Simulation summary

Th8MgS17 (space group C2/m, monoclinic)
functional: r²SCAN
volume per atom: 24.3 Å³/atom

CoTa5 (space group Cmmm, orthorhombic)
functional: EAM (force field)
volume per atom: 16.9 Å³/atom

elpasolite-type K2LiFeF6 (space group Fm-3m)
functional: r²SCAN
volume per atom: 12.7 Å³/atom

PuPbLiO5 (space group C2/c, monoclinic)
functional: r²SCAN+U
volume per atom: 15.2 Å³/atom

Ag2ZnSnSe3S (space group Cm)
functional: BEEF-vdW
volume per atom: 27.0 Å³/atom

BaSiCl4F2 (space group I4/mmm, tetragonal)
functional: LDA
volume per atom: 28.0 Å³/atom

AgLiBr2 (space group P3m1, trigonal)
functional: r²SCAN+rVV10
volume per atom: 27.0 Å³/atom

AgKSO4 (space group P31c, trigonal)
functional: r²SCAN
volume per atom: 16.2 Å³/atom

magnesium metasilicate post-perovskite, (001)-plane biaxial strain: -2%
functional: r²SCAN
volume per atom: 7.8 Å³/atom
experiment: unstrained MgSiO3 (Pbca): volume 10.39 Å³/atom (diffraction)

LuBi3O6 (space group R-3)
functional: r²SCAN
volume per atom: 16.9 Å³/atom

ZnNaRbTe2 (space group C2/c, monoclinic)
functional: r²SCAN+rVV10
volume per atom: 34.6 Å³/atom

C8H14S4 (space group P-1, triclinic)
functional: r²SCAN+rVV10
volume per atom: 10.0 Å³/atom

FeP3N6 (space group Pna21, orthorhombic)
functional: r²SCAN+rVV10
volume per atom: 11.0 Å³/atom

NbHf2Si2 (space group P4/mbm, tetragonal)
functional: r²SCAN
volume per atom: 17.2 Å³/atom

SnNi2Co2U (space group Imm2, orthorhombic), m/n superlattice, m = 1, n = 1
functional: LDA
volume per atom: 13.3 Å³/atom

BiSbS (space group C2/m, monoclinic)
functional: r²SCAN+rVV10
volume per atom: 28.2 Å³/atom

CuNiTe (space group F-43m, cubic)
functional: MACE-MPA-0 (machine-learned potential)
volume per atom: 16.7 Å³/atom

MoNb3N6 (space group Pmc21, orthorhombic)
functional: r²SCAN
volume per atom: 9.8 Å³/atom

ZnMgSrN2 (space group I4mm, tetragonal)
functional: HSE
volume per atom: 16.2 Å³/atom

Sn2C3Si3 (space group Cmm2, orthorhombic)
functional: GGA-PBEsol
volume per atom: 15.5 Å³/atom

Zn5Nd (space group P6/mmm, hexagonal)
functional: r²SCAN
volume per atom: 17.2 Å³/atom
experiment: volume 17.88 Å³/atom (diffraction)

Ce2LaRb3S6 (space group C2/m, monoclinic)
functional: r²SCAN+rVV10
volume per atom: 29.9 Å³/atom

Cu2AgSbS4 (space group I-42m, tetragonal)
functional: r²SCAN
volume per atom: 20.8 Å³/atom

Ga2ScYN4 (space group P4/mmm, tetragonal)
functional: vdW-DF3-opt1
volume per atom: 11.6 Å³/atom

AlInZn (space group P21/m, monoclinic)
functional: r²SCAN
volume per atom: 20.0 Å³/atom

Cd3S2Te (space group P63mc, hexagonal)
functional: GGA-PBEsol
volume per atom: 27.6 Å³/atom

Al3Ga4NAs6 (space group R3m, rhombohedral)
functional: GFN1-xTB (tight binding)
volume per atom: 21.4 Å³/atom

NaHg2AlF8 (space group C2/m)
functional: r²SCAN
volume per atom: 14.0 Å³/atom

MnCmGe2O7 (space group Cmme)
functional: r²SCAN+U
volume per atom: 11.8 Å³/atom

Ga3In2As2Sb3 (space group R3m, rhombohedral), (10-10)-plane biaxial strain: +1%
functional: r²SCAN+rVV10
volume per atom: 28.8 Å³/atom

C7H5N5O3 (space group Pnma)
functional: r²SCAN+rVV10
volume per atom: 10.2 Å³/atom

Ni4TiHfSi4 (space group Cmmm, orthorhombic)
functional: GGA-PBEsol
volume per atom: 13.0 Å³/atom